First-principles data

tantalum selenide TaSe₂ (C2/m) | r2SCAN with spin–orbit coupling | magnitude of the valence-band spin splitting: 0.00 meV | valence-band spin-splitting coefficient α: 0.00 eV Å | spin splitting of the conduction band: 0.00 meV | coefficient α of the linear-in-k spin splitting in the conduction band: 0.00 eV Å
W-Au compound WAu₅ (Cmmm) | HSE06 | density of states within about 0.2 eV of the Fermi energy: 0.433 states/eV per atom
In₂GaAlP₃As (Cm) | r²SCAN | E_form: -0.47 eV/atom
Nb3Te0.25Ga0.75 (Pm-3n), random alloy | r²SCAN | E_form: -0.24 eV/atom
hexagonal BaFeO₃ | r2SCAN+U (remark: the magnetic order is undecided) | magnetic moment: 0.00 μ_B/atom; vs experiment: BaFeO3 (cubic perovskite, Pm-3m): saturation moment per atom = 0.7 μB (powder, in a saturating field, magnetisation)
Li-Mg-Pd-Al compound Li₂MgPd₄Al (R-3m) | r²SCAN | interband ε2 at 3 eV: 7.2 | interband ε2 at 5 eV: 4.3
YVO3 (Pnma) | r2SCAN+U | Y a-axis RMS displacement at 298 K: 0.061 angstrom | rms displacement u_rms of Y along [010] at T = 298 K: 0.069 angstrom | square root of the c-axis mean-square displacement (MSD) of Y at 298 K: 0.067 angstrom | V a-axis RMS displacement at 298 K: 0.056 angstrom | rms displacement u_rms of V along [010] at T = 298 K: 0.056 angstrom | square root of the c-axis mean-square displacement (MSD) of V at 298 K: 0.058 angstrom
iron iridium silicide Fe₃IrSi₄ (R3) | r²SCAN | crystallographic density Dx: 8.38 g/cc | energy above the convex hull of competing phases: 35 meV/atom | cohesion energy: 5.34 eV/atom | total density of states (TDOS) at EF: 0.46 per eV per atom
hafnium zirconium bismuth phosphide HfZr₃Bi₂P₂ (P3m1) | r²SCAN | volume-normalised absorption cross-section of a small spherical particle in water over 400–700 nm: 12 μm²/μm³ | volume-normalised absorption cross-section of a small spherical particle in water over 700–1350 nm: 5.6 μm²/μm³
rubidium potassium selenide RbKSe (F-43m) | PET-OMat-S (machine-learned potential) | aggregate compressional wave velocity VP: 2.940 km/s | transverse acoustic velocity vT in polycrystalline form: 1.572 km/s | Debye characteristic temperature from elastic data: 150.5 K
lithium tin lead selenide Li₂SnPbSe₃ (Cm) | TPSS | conduction-band effective mass: 0.22 mₑ
half-Heusler TaPtGa, point defect B_Ga, growth conditions giving the lowest defect formation energy | r2SCAN with HSE06 band edges | defect formation energy E^f for a mid-gap Fermi level: 3.03 eV
KTlCO₃ (C2/c) | r2SCAN shifted to the HSE06 gap | photon energy hν at the 1 per micron onset of direct absorption: 4.69 eV | calculated absorption threshold measured from the band-gap energy: 0.16 eV | photon energy hν at the 10 per micron onset of direct absorption: 4.85 eV | 589 nm absorption coefficient due to k-conserving transitions: 0.00 per μm | ideal solar cell efficiency for a 0.5 μm thick absorber with direct absorption only: 0.0 %
Hf-In compound Hf₃In (Pm-3m) | r²SCAN | compression modulus: 110 GPa
ordered AlAs₀.₅P₀.₅ (I-42d), hole transport | HSE06 with spin–orbit coupling | thermopower S with 1e+18 carriers/cm³ at 900 K: 713 μV/K | thermopower S with 1e+19 carriers/cm³ at 900 K: 515 μV/K | thermopower S with 1e+20 carriers/cm³ at 900 K: 321 μV/K | thermopower S with 1e+21 carriers/cm³ at 900 K: 149 μV/K
iridium sulfide Ir₂S₃ (Pbcn) | r²SCAN | energy above the ground-state hull: 0.0 meV/atom | cohesion energy: 5.13 eV/atom | crystallographic density Dx: 10.1 g/cc | formation energy E_f calculated with spin–orbit coupling (SOC): -0.500 eV/atom; vs experiment: cohesive energy = 5.06 eV per atom, density = 10.2 g/cm³ (orthorhombic, 298 K), formation enthalpy = -234 kJ/mol